Simulation summary

| formula | symmetry | system | functional | remark | result | observed |
|---|---|---|---|---|---|---|
| cobalt chromium sulfide (CoCrS2) | P-4m2, No. 115 | 300 K | r2SCAN+rVV10 | - | 100 × F_cubic/F_harmonic at classical thermal displacements 19; four-phonon percentage of the total scattering rate of heat-carrying phonons 12; percentage contribution of tunneling to thermal conductivity 0.00 | - |
| La-Mg-Pd-Al compound LaMg2Pd4Al | R-3m, No. 166 | - | r2SCAN meta-GGA | - | unscreened intraband plasma energy 4.57 eV; lowest of the three principal unscreened plasma energies 4.04 eV; −ε′/ε″ (633 nm) 1.0; solar absorptance αs (opaque) 31 %; luminous transmittance T_lum for a 10 nm thin film 39 %; spectral width of the indefinite-permittivity range 0.00 eV | - |
| silicon oxide phosphate | R-3, No. 148 | Cl dopant on an O site, 18f (0.06, 0.21, 0.96), growth conditions giving the lowest defect formation energy | r2SCAN with HSE06 band edges | further charges may be stable | midgap formation energy 2.38 eV | - |
| cobalt copper silicide (Co2CuSi2) | P4/mbm, No. 127 | - | r2SCAN meta-GGA | - | reflectance at a wavelength of 450 nm 43 %; reflectance at a wavelength of 550 nm 47 %; reflectance at a wavelength of 633 nm 47 %; reflectance at a wavelength of 650 nm 47 % | - |
| ordered PbSe0.5Te0.5 | P4/nmm, No. 129 | - | DFT-LDA | - | calculated Eg (direct) 0.165 eV | PbSe0.5Te0.5 (alloy, Fm-3m): band gap = 0.3 eV (300 K, optical gap) |
| C9H11Cd2NO13 | P-1 | (100) surface, ending in H (out of H2O2) over half a plane of H, HO2 (out of H2O2) and 2 O, from the bulk band edges | HSE06 hybrid DFT | - | surface EA 3.19 eV | - |
| Sc-Rh-Pt compound Sc2RhPt9 | P4/mmm, No. 123 | - | r2SCAN meta-GGA | - | compression modulus 229 GPa | - |
| HfO2 | P42/nmc | (100) surface, ending in half a plane of HfO2 over HfO2 | r2SCAN meta-GGA | - | calculated surface gap 4.92 eV | - |